First-principles data

compound & symmetry & functional & ⟨ε$_{static}$⟩ & mean energy ⟨ħω⟩ of the polar phonon modes [meV] & average phonon energy [meV] & experimental value \\
\hline
tin(IV) sulfide (SnS$_2$) & Fd-3m & DFT (r2SCAN) & 12.5 & 33 & 26 & SnS2 (P-3m1): static permittivity 6.2 (along c) \\